## Sn8Si7C (space group R3m)
HISS results
calculated band gap: 0.0 eV

## Br₂H₂Si (space group Fdd2, orthorhombic)
HSE06 results
calculated band gap: 5.8 eV

## Cu₂Te₃Ti (space group P2₁/m, monoclinic), freestanding sheet, 1 layer
HSE12s results
remark: doubtful
calculated band gap: 0.5 eV

## CrCsGeTe₃ (space group P2₁/m, monoclinic)
r²SCAN+rVV10 results
calculated band gap: 0.7 eV

## Pt3Te8 (space group R-3)
HSE06 results
calculated band gap: 0.0 eV

## CrFeSc (space group C2/m, monoclinic)
r2SCAN results
calculated band gap: 0.0 eV

## YCo4Ge (space group Cmmm)
r2SCAN results
calculated band gap: 0.0 eV

## BaSrAs2 (space group P-62m)
HSE06 results
calculated band gap: 0.9 eV

## thortveitite-type Ge₂O₇Sc₂ (space group C2/m, monoclinic)
G0W0 with spin-orbit coupling results
calculated band gap: 7.1 eV

## Cu₄SSeTe₂ (space group I4̄2m, tetragonal)
HSE06 results
calculated band gap: 0.0 eV

## CrNi₂O₂₄P₆Ti₃ (space group R3, rhombohedral)
r²SCAN+U results
calculated band gap: 0.7 eV

## BC₄CuN₄ (space group P4̄3m, cubic), -1.5% uniaxial strain along [001]
HSEsol results
calculated band gap: 4.9 eV

## C₈H₆N₂O₄ (space group C222₁, orthorhombic)
HSE06 results
calculated band gap: 3.4 eV

## SiTa₂Te₄ (space group P2₁/c, monoclinic)
HSE06 results
calculated band gap: 0.3 eV

## MgSnSr₂ (space group Fm3̄m, cubic)
HSE06 results
calculated band gap: 0.0 eV

## CdCl₄CsNa (space group P2₁/m, monoclinic)
HSE06 results
calculated band gap: 5.3 eV

## CoInScTi (space group P4mm, tetragonal)
PBEsol results
calculated band gap: 0.0 eV

## Cl₈MnPb₃ (space group C222, orthorhombic)
HSE06 results
calculated band gap: 3.6 eV

## GaHfPt (space group P6̄m2, hexagonal)
HSE06 results
calculated band gap: 0.0 eV

## AmAs₂Li₃ (space group P3̄m1, trigonal)
HSE06 results
calculated band gap: 0.0 eV

## S₂Se₆Te₂Ti₅ (space group P3m1, trigonal), -1% biaxial strain in the (0001) plane
rVV10 results
calculated band gap: 0.0 eV

## FLaS (space group P4/nmm, tetragonal), +1% biaxial strain in the (001) plane
GW (G0W0@PBE) results
calculated band gap: 2.8 eV
experiment: unstrained FLaS (P4/nmm): band gap = 2.71 eV (powder, diffuse reflectance)

## HfSSe (space group P3m1, trigonal), +1% biaxial strain in the (0001) plane
HSE06+D3(BJ) results
calculated band gap: 1.1 eV

## Ge₂HfN₄ (space group P3̄m1, trigonal)
r2SCAN results
calculated band gap: 1.7 eV